hexagonal Ti₄GaSnN₂ in P6̄m2 / MACE-MPA-0 (machine-learned potential) / K0 144 GPa
Rb2Pt3S4 in Fmmm, interstitial H / HSE06 / (+1/0) level relative to the valence band maximum 1.62 eV / donor ionization energy (+1/0) 0.75 eV / acceptor ionization energy (0/-1) 2.30 eV / (0/-1) level's depth below the conduction band minimum 0.07 eV
tetragonal Sc₂NiPdC in P4/mmm / r2SCAN / position of the reflectivity dip 410 nm / minimum reflectance of the dip 30 %
monoclinic LuYO₃ in C2 / r2SCAN (remark: signs depend on the cell's orientation) / piezoelectric coefficient d14 -0.2 pC/N / piezoelectric coefficient d16 -0.5 pC/N / piezoelectric coefficient d21 -0.2 pC/N / piezoelectric coefficient d22 0.0 pC/N / piezoelectric coefficient d23 -0.1 pC/N / piezoelectric coefficient d25 0.1 pC/N
cubic Ti₃SnC₄(211) surface in Pm3̄m / r2SCAN / work function Φ 3.61 eV
HgAsP in P3m1, holes / HSE06 + spin-orbit coupling / peak thermoelectric power factor per relaxation time at 300 K 22 ×10¹⁰ W/(m K² s) / peak thermoelectric power factor per relaxation time at 600 K 70 ×10¹⁰ W/(m K² s) / peak thermoelectric power factor per relaxation time at 900 K 130 ×10¹⁰ W/(m K² s)
tetragonal Sc₃FeCo₂ in P4/mmm / r2SCAN / minimum Sc–Co interatomic distance 2.70 Å / minimum Sc–Fe interatomic distance 2.85 Å
hexagonal Pa₂AgAl₃ in P6₃/mmc / r2SCAN / density of states at the Fermi level 0.80 per eV per atom
Ruddlesden-Popper strontium orthotitanate, substitutional manganese on the titanium site, 1 out of 5 / r²SCAN+rVV10 / computed largest eigenvalue gap in the neighborhood of the Fermi level 2.244 eV / computed energy gap between occupied and unoccupied states 2.244 eV; vs lab value: Sr2TiO4 (I4/mmm): optical gap = 3.46 eV (from a Tauc plot for an indirect gap, at an unstated temperature, by diffuse reflectance, on a powder)
epsilon1-Cu3Ge in Pmmn / HSE06 / V/N 12.8 Å3/atom
monoclinic TaNb₂Ni₂Al₇ in Cm / r2SCAN / V/N 15.0 Å3/atom
NiCuAuIn in F-43m / r2SCAN / V/N 14.8 Å3/atom
LiLa3GeS7 in P63 / HSE06 / computed smallest direct band-gap energy Eg,dir 3.04 eV / computed band gap with SOC 2.83 eV; vs lab value: band gap = 3.02 eV (hexagonal)
Ba3Zn2As2P2 in C2/m / r²SCAN+rVV10 / Vzz(Zn) 2.71 ×10²¹ V/m² / magnitude of the Zn quadrupole coupling constant 7.99 MHz / highest nuclear quadrupole resonance frequency of zinc 2.37 MHz / Vzz(As) 27.3 ×10²¹ V/m² / arsenic electric field gradient (EFG) asymmetry parameter 0.59
hexagonal KZnP in P6̄m2 / r²SCAN+rVV10 / energy offset between the first and second valence bands 0.00 eV
orthorhombic TlLa₂CuS₄ in Cmcm / r²SCAN+rVV10 / Vzz(Tl) 5.17 ×10²¹ V/m² / thallium electric field gradient (EFG) asymmetry parameter 0.16 / Vzz(La) 1.50 ×10²¹ V/m² / lanthanum electric field gradient (EFG) asymmetry parameter 0.06 / magnitude of the La quadrupole coupling constant 7.45 MHz / highest nuclear quadrupole resonance frequency of lanthanum 1.60 MHz
tetragonal Mg₄Mn₄Si₃Ge in I4mm, +1.5% [110] uniaxial strain / rev-vdW-DF2 (remark: not the ground state; doubtful: the result may owe much to the strain of another method's geometry) / net magnetic moment μ 0.68 μB per atom
orthorhombic La₄GaC in Cmc2₁ / r2SCAN / ΔEf -0.29 eV per atom
CsRbKAuPb3Sn in Pc, (201) surface / r²SCAN+rVV10 (remark: may be polar) / surface energy σ 0.35 J/m^2
rhombohedral Ba₃YScS₆ in R3̄c, conduction electrons / HSE06 + spin-orbit coupling / Seebeck coefficient S at T = 600 K and doping concentration 1e+18 cm⁻³ -704 uV/K / Seebeck coefficient S at T = 600 K and doping concentration 1e+19 cm⁻³ -506 uV/K / Seebeck coefficient S at T = 600 K and doping concentration 1e+20 cm⁻³ -306 uV/K / Seebeck coefficient S at T = 600 K and doping concentration 1e+21 cm⁻³ -98 uV/K
tetragonal BaSrTe₂ in P4/mmm, P = 1 GPa / PBEsol / lowest zone-center optical phonon frequency (negative if imaginary) 42.28 cm^-1 / ε∞ (isotropic average) 6.410 / directionally averaged lattice thermal conductivity κL at 300 K 6.934 W/(m·K) / lattice thermal conductivity κ⊥ (normal to c) at 300 K 7.261 W/(m·K) / c-axis lattice thermal conductivity at 300 K 6.280 W/(m·K) / average κL at 300 K (isotopically pure) 7.080 W/(m·K)
monoclinic BiRuO₄(301) surface in C2/c, top layer BiRuO₄, then BiRuO₄ / r2SCAN / μ_loc (topmost Ru atoms) 0.28 μ_B
trigonal Cs₃BaSr₂Br₉ in P3̄m1 / HSE06 / computed band gap Eg 5.33 eV
I4/mmm NbPd3(001) on Cm InGa3N4(010) [wurtzite (11-20)] / r²SCAN+rVV10 (remark: this method failed a lab check: work of separation) / work of separation W_sep 4.03 J/m^2